DFT results

Formula, Symmetry, Functional, Remark, Result, experiment
cesium rubidium gallium fluoride (CsRb₂Ga₃F₁₂), R3̄m, DFT (r2SCAN), -, energy above the convex hull 31 meV/atom; atomisation energy per atom 4.18 eV per atom; calculated density 4.21 g/cm^3, -
Rh₂CoGeO₆, R3, r2SCAN+U, -, energy above the convex hull 31 meV/atom; calculated density 7.04 g/cm^3, -
CePdAl intermetallic, P6̄2m, DFT (r2SCAN), "One structure of this formula that might lie lower, CePdAl (from the Materials Project, space group Pmmn, with 42 atoms in its primitive cell), went uncalculated, so the energy above the hull may be too low", energy above the convex hull 0.0 meV/atom, -
K3Nb2Se11, P21/c, r2SCAN+rVV10, -, energy above the convex hull 0.0 meV/atom; atomisation energy per atom 3.76 eV per atom; calculated density 4.32 g/cm^3, -
calcium zirconium tungsten oxide (Ca₂ZrWO₆), P2₁/c, r2SCAN+U, -, energy above the convex hull 57 meV/atom; calculated density 5.99 g/cm^3, -
Ag₃SbTe₃, R3c, r2SCAN+rVV10, -, energy above the convex hull 52 meV/atom; atomisation energy per atom 2.88 eV per atom; calculated density 6.90 g/cm^3; spin-orbit-corrected formation energy per atom -0.039 eV per atom, -
TaLi₂N₂F, Pmmn, DFT (r2SCAN), -, energy above the convex hull 26 meV/atom; atomisation energy per atom 5.48 eV per atom; calculated density 6.88 g/cm^3; spin-orbit-corrected formation energy per atom -1.880 eV per atom, -
YbP2O6, Cc, DFT (r2SCAN), -, energy above the convex hull 87 meV/atom; atomisation energy per atom 5.54 eV per atom; calculated density 4.60 g/cm^3; spin-orbit-corrected formation energy per atom -2.652 eV per atom, -
thallium copper zinc fluoride (Tl₂CuZnF₆), I4/mmm, DFT (r2SCAN), -, energy above the convex hull 8 meV/atom; atomisation energy per atom 3.60 eV per atom; calculated density 7.55 g/cm^3; spin-orbit-corrected formation energy per atom -2.081 eV per atom, -
C₁₇H₁₂BrN₃O₆, P1̄, r2SCAN+rVV10, -, energy above the convex hull 497 meV/atom; atomisation energy per atom 4.98 eV per atom; calculated density 1.82 g/cm^3, -
calcium cadmium bromide (CaCd₃Br₈), R3̄m, r2SCAN+rVV10, -, energy above the convex hull 9 meV/atom; atomisation energy per atom 2.86 eV per atom; calculated density 4.75 g/cm^3, -
beryllium molybdenum fluoride (BeMoF₅), C2/c, r2SCAN+U, -, energy above the convex hull 14 meV/atom; calculated density 3.58 g/cm^3, -
samarium iridium oxide (Sm₃IrO₇), Pm, DFT (r2SCAN), 4f levels left out, energy above the convex hull 2 meV/atom; calculated density 8.39 g/cm^3; M_tot (excl. 4f) 0.00 μB per formula unit; spin-orbit-corrected formation energy per atom -2.869 eV per atom, -
CdTcF6, R-3, DFT (r2SCAN), -, energy above the convex hull 0.0 meV/atom; atomisation energy per atom 4.06 eV per atom; calculated density 4.67 g/cm^3, -
Rb3Ho3HfS8, R-3m, r2SCAN+rVV10, 4f levels left out, energy above the convex hull 3 meV/atom; calculated density 4.78 g/cm^3; spin-orbit-corrected formation energy per atom -2.110 eV per atom, -
lanthanum niobium oxide (LaNb₇O₁₂), P2₁/c, DFT (r2SCAN), -, energy above the convex hull 0.0 meV/atom; atomisation energy per atom 6.95 eV per atom; calculated density 6.53 g/cm^3, -
cesium copper zirconium telluride (Cs₂Cu₂ZrTe₄), C222, r2SCAN+rVV10, -, energy above the convex hull 0.0 meV/atom; atomisation energy per atom 3.78 eV per atom; calculated density 5.55 g/cm^3; spin-orbit-corrected formation energy per atom -0.903 eV per atom, -
sodium copper telluride (NaCu₃Te₂), R3̄m, DFT (r2SCAN), -, energy above the convex hull 59 meV/atom; atomisation energy per atom 3.17 eV per atom; calculated density 6.29 g/cm^3; spin-orbit-corrected formation energy per atom -0.285 eV per atom, -
Cs3Pb2I7, I4/mmm, r2SCAN+rVV10, -, energy above the convex hull 49 meV/atom; atomisation energy per atom 2.81 eV per atom; calculated density 4.63 g/cm^3; spin-orbit-corrected formation energy per atom -1.201 eV per atom, -
K₄AtO₅, I4, DFT (r2SCAN), -, energy above the convex hull 19 meV/atom; calculated density 3.98 g/cm^3; spin-orbit-corrected formation energy per atom -1.180 eV per atom, -
barium gallium selenide (Ba₅Ga₄Se₁₀), Fmm2, r2SCAN+rVV10, -, energy above the convex hull 2 meV/atom; atomisation energy per atom 4.28 eV per atom; calculated density 5.42 g/cm^3, -
TlPF₆ (thallous hexafluorophosphate), R3̄, DFT (r2SCAN), -, energy above the convex hull 0.0 meV/atom; atomisation energy per atom 4.05 eV per atom; calculated density 5.04 g/cm^3; spin-orbit-corrected formation energy per atom -2.681 eV per atom, "TlPF6 (cubic, Fm-3m): density 4.6 g/cm³"
lithium praseodymium titanium oxide (LiPrTiO₄), P4/nmm, DFT (r2SCAN), 4f levels left out, energy above the convex hull 10 meV/atom; calculated density 5.09 g/cm^3, -
CsNiF₃ (caesium nickel fluoride), R3̄m, r2SCAN+U, -, energy above the convex hull 0.0 meV/atom; calculated density 5.09 g/cm^3, -